Calculated properties

DFT-r2SCAN predicts that Ni7Fe2Ce3 (No. 166) has a formation energy of -0.25 eV per atom.
DFT-r2SCAN gives VTaGeC (No. 187) a field gradient Vzz (Ta) of 5.08 ×10²¹ V/m², a field gradient's asymmetry (Ta) of 0.00, a quadrupole coupling size (Ta) of 389 MHz, a highest NQR line (Ta) of 83.4 MHz, a field gradient Vzz (V) of -0.46 ×10²¹ V/m² and a field gradient's asymmetry (V) of 0.00.
DFT-r2SCAN gives Hf3ScY2N6 (No. 12) an interband ε2 (0.5 eV) of 21, an interband ε2 (0.75 eV) of 5.8, an interband ε2 (1 eV) of 2.6, an interband ε2 (1.25 eV) of 1.5, an interband ε2 (1.5 eV) of 0.93 and an interband ε2 (2 eV) of 0.51.
DFT-r2SCAN predicts that Ti2Co2Ag (P4/mbm) has a states at the Fermi level of 0.55 per eV per atom.
DFT-r2SCAN predicts that PtIr5Rh4 (No. 12) has a resistivity times mean free path along worst axis of 6.21 ×10⁻¹⁶ Ω m².
DFT-r2SCAN predicts that Cs4Pa3O10 (I4/mmm) (at 300 K) has a frequency below which heat is carried (50%) of 58 cm-1 and a frequency below which heat is carried (90%) of 260 cm-1.
RPBE gives BaTe4O9 (No. 15) a volume of 19.8 Å³ per atom. When it is measured, the volume is 16.88 Å³/atom (293 K, diffraction).
r²SCAN+D3(BJ) gives a 2D slab of NbSe2Cl2 (No. 2) (1-layer-thick film) a cleavage energy of 0.27 J/m².